First-principles data

r²SCAN run on orthorhombic Ca11GaP9 (Iba2) finished: mean Bader charge (Ca) = 1.41 e, mean Bader charge (Ga) = 0.57 e, mean Bader charge (P) = -1.78 e
r2SCAN+rVV10 run on monoclinic ZnN4H8Cl2 (C2/m) finished: field gradient Vzz (Zn) = 7.71 ×10²¹ V/m², field gradient's asymmetry (Zn) = 0.09, quadrupole coupling size (Zn) = 22.7 MHz, highest NQR line (Zn) = 6.81 MHz, field gradient Vzz (N) = -8.94 ×10²¹ V/m², field gradient's asymmetry (N) = 0.98
r2SCAN+rVV10 run on triclinic C7H7KO6S (P-1) finished: volume = 10 Å³/atom; vs observed: volume = 11.05 Å³/atom (293 K, diffraction)
r2SCAN with HSE06 band edges run on cubic In3AlP4 (P-43m), point defect Si_Al, at the allowed chemical potentials that minimize its formation energy finished: formation energy with Fermi level in mid gap = 0.15 eV